Simulation summary

When tetragonal Cu2Sn2Y [P4/nmm] is calculated with r²SCAN, the computed bandgap is 0.0 eV.
When PdPtS2 [Pmmm] is calculated with HSE06, the computed bandgap is 1.0 eV.
We ran GW (G0W0 from PBE) on tetragonal As4Ga3In [P-4m2] and found that its computed bandgap is 0.8 eV. When In0.25Ga0.75As (alloy, F-43m) is measured, the band gap is 1.18 eV (film, strained on GaAs, optical measurement).
When monoclinic BaGaH4 [C2/m] is calculated with HSE06, the computed bandgap is 3.3 eV.
When rhombohedral YI3 (yttrium iodide) [R-3] is calculated with HSE06+D3, the computed bandgap is 3.5 eV.
We ran DD-r2SCANH with spin-orbit coupling on fergusonite lutetium niobate and found that its computed bandgap is 6.0 eV.
We ran LDA on tetragonal Cu2Se2Tl [I4/mmm] and found that its computed bandgap is 0.0 eV.
We ran GGA-PBE on MoReS2Se2 [P-6m2] (+3.6% biaxial strain in the (0001) plane) and found that its computed bandgap is 0.0 eV.
When cubic F6Fr2Ge [Fm-3m] is calculated with HSE06, the computed bandgap is 8.2 eV.
When AgAuCl4 [P21/c] is calculated with DD-r2SCANH with spin-orbit coupling, the computed bandgap is 1.6 eV.
We ran HSE06 on Na2SiO3 [Cc] and found that its computed bandgap is 5.8 eV.
We ran GGA-PBE on rhombohedral LiSe2Y [R-3m] and found that its computed bandgap is 1.6 eV.
When scheelite-type yttrium chromate(V) is calculated with r²SCAN, the computed bandgap is 0.0 eV.
When NaYSe2 [R-3m] (on the lattice of NaYS2) is calculated with HSE06@PBE, the computed bandgap is 2.4 eV.
When orthorhombic SrB4O7 (strontium tetraborate) [Pmn21] is calculated with DD-r2SCANH with spin-orbit coupling, the computed bandgap is 11.2 eV. Experiment gives it an optical gap of 10.33 eV (orthorhombic Pmn21, optical absorption edge).
When Al2AsP [P3m1] is calculated with GGA-PBE, the computed bandgap is 1.7 eV.
When NO2Cl [P21] is calculated with HSE06, the computed bandgap is 4.7 eV.
We ran HSE06 on orthorhombic CdLi2S4Si [Pmn21] and found that its computed bandgap is 3.9 eV. Measurements on it find a band gap of 3.76 eV.
We ran r²SCAN on hexagonal GaHfNi [P-62m] and found that its computed bandgap is 0.0 eV.
When InAlPAs [P3m1] (+1.5% biaxial strain in the (0001) plane, other dimensions held) is calculated with HSE06@PBE, the computed bandgap is 1.8 eV.
We ran HSE06 on Al4CO4 [I-4] and found that its computed bandgap is 4.5 eV.
When rhombohedral KCrO2 (potassium chromite) [R-3m] is calculated with r2SCAN+U, the computed bandgap is 3.3 eV.
When tetragonal Ag2LiO4V [I-42m] is calculated with HSE06, the computed bandgap is 2.9 eV.
We ran GGA-PBEsol on trigonal AlInN2 [P3m1] and found that its computed bandgap is 0.9 eV. Experiment gives Al0.5In0.5N (alloy, wurtzite, P63mc) an optical gap of 2.56 eV (film, sputtered on sapphire, degenerate n-type 10^20-10^21 cm-3, Burstein-Moss shifted).